Crystal	Space group	Case	measured	Functional	Remark	Result
RbFeCrF6	C2	-	-	r2SCAN+U	-	magnetic moment 0.8 μB per atom
(ZrO2)0.663(La2O3)0.143(HfO2)0.194 glass	-	-	-	r2SCAN+rVV10	a learned potential made the glass; this method failed its lab check; its conductivities tend to be low	Allen-Feldman thermal conductivity at 300 K 0.859 W/(m K); thermal diffusivity at 300 K 0.363 mm²/s
MgTaPt2	Pmm2	-	-	r2SCAN-L	-	volume 16 Å³ per atom
PuSeI	Pmmn	-	-	r2SCAN+rVV10	-	electron mass (along b) 5.6 m_e
Sc2NiCu3	R-3m	-	-	r²SCAN	-	reflectance (450 nm) 53 %; reflectance (550 nm) 56 %; reflectance (633 nm) 57 %; reflectance (650 nm) 58 %
Y2Hf5Ir3	Cmc2_1	-	-	r²SCAN	-	mean Bader charge (Y) 1.49 e; mean Bader charge (Hf) 1.23 e; mean Bader charge (Ir) -3.05 e
Cu2HgBr2ClI	P1	-	-	HSE	-	theoretical band gap 1.8 eV
CoAsS	Pbca	-	CoAsS (Pca21): volume 14.49 Å³/atom (diffraction)	r²SCAN	-	volume 15 Å³ per atom
TlTcBr6	C2/m	-	-	r2SCAN+rVV10 shifted to the HSE06 gap	-	theoretical onset above band gap 0.00 eV; onset of direct absorption at 10 per μm 0.75 eV; efficiency of an ideal solar cell 0.5 μm thick by direct absorption 19.7 %
CaO	F-43m	-	CaO (Fm-3m): density 3.32 g/cm³ (theoretical density)	r²SCAN	-	density 2.630 g/cm³; mean distance to the nearest neighbour 2.257 Å; lattice constant a 5.213 Å; mean distance from the Ca site to its 4 nearest neighbours 2.257 Å
Na2AgCdCl5	Cmc21	-	-	r2SCAN+SOC	-	valence spin splitting 77 meV; conduction spin splitting 0.00 meV
(Al2O3)0.421(Y2O3)0.231(SiO2)0.347 glass	-	-	-	r2SCAN+rVV10	a learned potential made the glass; this method failed its lab check; its conductivities tend to be low	Allen-Feldman thermal conductivity (100 K) 0.440 W/(m K); Allen-Feldman thermal conductivity (150 K) 0.633 W/(m K); Allen-Feldman thermal conductivity (200 K) 0.774 W/(m K); Allen-Feldman thermal conductivity (250 K) 0.875 W/(m K); Allen-Feldman thermal conductivity (400 K) 1.05 W/(m K); Allen-Feldman thermal conductivity (500 K) 1.10 W/(m K)
BiGa2Al(BO3)4	C2	at 600 K	-	r²SCAN	-	frequency below which heat is carried in 100 nm grains (50%) 98 cm-1; frequency below which heat is carried in 100 nm grains (90%) 299 cm-1
Tl3Dy3HfS8	R-3m	-	-	r2SCAN+rVV10	-	band centre from the valence band top (filled shells, S 3p) -2.61 eV
Ni2MoGe3 (010)	Pmc2_1	8.8 Å film	-	HSE	-	theoretical band gap 0.0 eV
Nb3W2Mo4	P-3m1	-	-	MACE-MPA-0 (machine-learned potential)	-	lowest optical phonon at the zone centre (negative if imaginary) 116.3 cm⁻¹